Calculated properties

When CsRbCaBrI3 (Imm2, orthorhombic) is calculated with DFT (LDA), the volume per atom is 42.3 Å^3/atom. When rock-salt yttrium bismuthide (Fm-3m, cubic) is calculated with r²SCAN+rVV10, the volume per atom is 31.1 Å^3/atom. We ran hybrid DFT (HSE06) on NbV3C4 (Pm-3m, cubic) and found that its volume per atom is 9.4 Å^3/atom. When Ti6IrC4 (Cmcm, orthorhombic) is calculated with DFT (r2SCAN), the volume per atom is 11.9 Å^3/atom. We ran DFT-PBEsol on IrO2 (iridium oxide) (P4_2/mnm, tetragonal) and found that its volume per atom is 10.5 Å^3/atom. When it is measured, the volume is 10.68 Å³/atom (diffraction). When CoB (P63/mmc) is calculated with mBEEF, the volume per atom is 7.9 Å^3/atom. Experimentally, CoB (Pnma) has a volume of 7.86 Å³/atom (diffraction). We ran r²SCAN+U+rVV10 on francisite (BiCu3O2(SeO3)2Cl) and found that its volume per atom is 14.6 Å^3/atom. In the lab, it shows a volume of 14.73 Å³/atom (diffraction). When a random alloy of Cu2SiSe0.312S2.688 (Cc) is calculated with DFT (r2SCAN), the volume per atom is 17.7 Å^3/atom. We ran DFT (r2SCAN) on Ba3ZrTa4O15 (P4/mbm, tetragonal) and found that its volume per atom is 14.1 Å^3/atom. We ran DFT-PBEsol on LaAu4In (F-43m) and found that its volume per atom is 20.6 Å^3/atom. When VCu2Pd (I4/mmm, tetragonal) is calculated with DFT (r2SCAN), the volume per atom is 12.7 Å^3/atom. We ran DFT (r2SCAN) on Y2PtAu (P2_1/m, monoclinic) and found that its volume per atom is 22.9 Å^3/atom. When TiNi4Al5 (P4/mmm, tetragonal) is calculated with DFT (r2SCAN), the volume per atom is 12.6 Å^3/atom. We ran r²SCAN+rVV10 on Na2BaNpCl8 (P2/m, monoclinic) and found that its volume per atom is 29.7 Å^3/atom. When Ca2Bi10O17 (Cm, monoclinic) is calculated with r²SCAN+rVV10, the volume per atom is 17.6 Å^3/atom. When BaPd3S4 (Pm-3n) is calculated with DFT (r2SCAN), the volume per atom is 20.2 Å^3/atom. We ran DFT (r2SCAN) on SrCuMn2Se4 (Cmcm, orthorhombic) and found that its volume per atom is 21.8 Å^3/atom. We ran DFT (r2SCAN) on Rb3Al2H9 (P6_3/mmc, hexagonal) and found that its volume per atom is 15.8 Å^3/atom. When Sr3PbHf2O9 (P-3m1, trigonal) is calculated with DFT-PBEsol, the volume per atom is 14.1 Å^3/atom. When LiTi2O3 (P4/mmm, tetragonal) is calculated with DFT (r2SCAN), the volume per atom is 10.8 Å^3/atom. When Hf2SiS6 (P-31m) is calculated with PET-MAD-S 1.6+D3(BJ) (machine-learned potential), the volume per atom is 21.8 Å^3/atom. When Ba3ZnPu2O9 (P-3m1) is calculated with r²SCAN+U, the volume per atom is 15.4 Å^3/atom. When hafnium tin carbide MAX phase is calculated with rVV10, the volume per atom is 17.8 Å^3/atom. When RbNa2AsO4 (I-42m, tetragonal) is calculated with DFT (r2SCAN), the volume per atom is 15.6 Å^3/atom. When Fe2CoSi (C2/m, monoclinic) is calculated with hybrid DFT (HSE06) (remark: doubtful), the volume per atom is 12.2 Å^3/atom. When Hf3IrPdIn3 (P-6, hexagonal) (+2% (11-20) biaxial strain) is calculated with PET-OMat-S (machine-learned potential), the volume per atom is 20.8 Å^3/atom. When D022 vanadium trialuminide (+0.5% (110) biaxial strain) is calculated with DFT (r2SCAN), the volume per atom is 14.6 Å^3/atom. We ran r²SCAN+U on PuOBr (plutonium oxybromide) (P4/nmm, tetragonal) and found that its volume per atom is 22.0 Å^3/atom. Measurements on it find a volume of 20.41 Å³/atom (diffraction). We ran r²SCAN+rVV10 on RaCu2TiS4 (Ama2, orthorhombic) and found that its volume per atom is 22.2 Å^3/atom. When Ca3SiO (Imma, orthorhombic) is calculated with PET-MAD-S 1.6 (machine-learned potential), the volume per atom is 20.7 Å^3/atom. Measurements on Ca3SiO (Pnma) find a volume of 20.98 Å³/atom (diffraction). We ran vdW-DF-cx on 2H-tungsten ditelluride (P6_3/mmc, hexagonal) and found that its volume per atom is 25.4 Å^3/atom. We ran DFT (r2SCAN) on HfTi2O6 (Pbcn) and found that its volume per atom is 10.5 Å^3/atom.